Computed values

[r2SCAN] K3TmSb2O6 (space group P-3m1): me* in the ab plane = 0.68 m_0, me*[001] = 1.0 m_0
[r2SCAN with spin–orbit coupling] Bi2O2Te (space group #139) (remark: The undoped crystal's own electrons and holes change the coefficient by 10 μV/K or more up to 10²⁰ per cm³ at 300 K, up to 10²⁰ at 600 K and up to 10²⁰ at 900 K, and the second set's often at heavier doping and lower temperature too. Those values, of which some even have their sign reversed, hang on the overlap, and on giving electrons and holes the same relaxation time. r2SCAN can close a real gap. HSE06 gives these bands a gap of 0.05 eV): intrinsic thermopower at 300 K = 18 μV K⁻¹, intrinsic thermopower at 600 K = -3 μV K⁻¹, intrinsic thermopower at 900 K = -14 μV K⁻¹
[r2SCAN] K2Pd(SeO4)2 (space group #2): electron effective mass at 2° from the a axis = 2.3 m_0, electron effective mass at 14° from [01−1] = 27 m_0
[r2SCAN] PdCuAl2 (space group #123): average net Bader charge per Pd atom = -2.21 e, average net Bader charge per Cu atom = -1.13 e, average net Bader charge per Al atom = 1.67 e
[HSE06 with spin–orbit coupling] LaAs2P (space group #6): intrinsic σ/τ along the most conductive axis at 300 K = 2.9 ×10¹⁸ per Ω m s, intrinsic σ/τ along the most conductive axis at 600 K = 8.1 ×10¹⁸ per Ω m s, intrinsic σ/τ along the most conductive axis at 900 K = 16 ×10¹⁸ per Ω m s, undoped electrical conductivity normalised by relaxation time τ (second principal axis, 300 K) = 1.7 ×10¹⁸ per Ω m s, undoped electrical conductivity normalised by relaxation time τ (second principal axis, 600 K) = 5.6 ×10¹⁸ per Ω m s, undoped electrical conductivity normalised by relaxation time τ (second principal axis, 900 K) = 11 ×10¹⁸ per Ω m s
[r2SCAN with spin–orbit coupling] ordered Hf0.25Ti0.75O2 (space group #2), electrons (remark: The electrons are so heavy that they may hop rather than move in bands, which the calculation assumes): thermopower S with 1e+18 carriers/cm³ at 600 K = -831 μV K⁻¹, thermopower S with 1e+19 carriers/cm³ at 600 K = -633 μV K⁻¹, thermopower S with 1e+20 carriers/cm³ at 600 K = -434 μV K⁻¹, thermopower S with 1e+21 carriers/cm³ at 600 K = -237 μV K⁻¹
[r2SCAN] CaAgSn (space group #187): electric field gradient Vzz at Ca = -0.11 ×10²¹ V/m², (Vxx − Vyy)/Vzz at the Ca site = 0.00, magnitude of the Ca quadrupole coupling constant = 0.105 MHz, highest ν_NQR(Ca) = 0.023 MHz, electric field gradient Vzz at Ag = 17.0 ×10²¹ V/m², (Vxx − Vyy)/Vzz at the Ag site = 0.00
[r2SCAN+rVV10] La4FeCl5 (space group #12): average Bader volume of La = 24.2 Å3, average Bader volume of Fe = 28.8 Å3, average Bader volume of Cl = 26.5 Å3
[r2SCAN] BaYAuSi3 (space group #69): CIELAB lightness = 75, a* value = -4, b* = 2, CIE 1976 a,b chroma = 4
[SevenNet-l3i5 (machine-learned potential)] V6AgSe8 (space group #148): formation enthalpy = -0.6 eV atom⁻¹
[r2SCAN] Cu3CrSe4 (space group #215): net magnetic moment μ = 0.1 μB per atom
[PBEsol] Cu3Au-type Ni3Sn, Ca on the Sn site (CaSn), 1 out of 8: N(E) within ~0.4 eV of EF = 0.942 states/eV per atom
[r2SCAN shifted to the HSE06 gap] Na2B2Se7 (space group #15): long-wavelength refractive index = 2.39, high-frequency relative permittivity = 5.73, n at 589 nm = 2.59, double refraction at long wavelengths = 0.455, birefringence at 589 nm = 0.638, direct optical absorption onset E_onset at 1 μm⁻¹ = 2.73 eV
[PBEsol] HfTi2FeOs2Al6 (space group #44) (remark: doubtful): electron effective mass = 0.36 m_0
[r2SCAN] CaFeIn (space group #62): mass density = 4.99 g/cc, formation energy ΔEcp relative to the most competing phases = 362 meV atom⁻¹, E_coh per atom = 3.08 eV atom⁻¹, DOS at the Fermi level = 0.46 per eV per atom
[r2SCAN] TaSiAs (space group #129): bulk resistivity at room temperature = 42 uOhm cm [experiment: TaSiAs (P4/nmm): resistivity = 398 μΩ cm (nanostructure, 725 nm, 300 K, four-terminal resistance)]
[PBEsol] ZrScCu4Ag6 (space group #31), 2/2 SL: N(E) within ~0.4 eV of EF = 0.495 states/eV per atom
[r2SCAN] BaRhCuSb2 (space group #129): absorptive part of the interband relative permittivity at 3 eV = 9.3, absorptive part of the interband relative permittivity at 5 eV = 8.0
[r2SCAN] amorphous 89SiO2–11SrO (mol%) (remark: a learned potential made the glass): static dielectric constant = 4.763
[r2SCAN+rVV10] NaBr·H2O (space group #51): me*[001] = 0.36 m_0, electron effective mass along [100] = 0.41 m_0, b-axis electron effective mass = 0.42 m_0
[TASK] SiTe2 (space group #122), uniaxially strained by +1.6% along [001], zero transverse strain: calculated band gap = 2.1 eV
[r2SCAN] Rh2CoAl (space group #225): mass density = 9.32 g/cc
[r2SCAN] ordered AlP0.8Sb0.2 (space group #160), [0001] axis strained uniaxially by +1.5% (remark: doubtful: the gap is so narrow that the bands may be crossed or inverted): calculated min. direct gap = 1.137 eV
[HSE06 with spin–orbit coupling] Ga2Se5 (space group #87), holes: thermopower S with 1e+18 carriers/cm³ at 900 K = 761 μV K⁻¹, thermopower S with 1e+19 carriers/cm³ at 900 K = 562 μV K⁻¹, thermopower S with 1e+20 carriers/cm³ at 900 K = 364 μV K⁻¹, thermopower S with 1e+21 carriers/cm³ at 900 K = 165 μV K⁻¹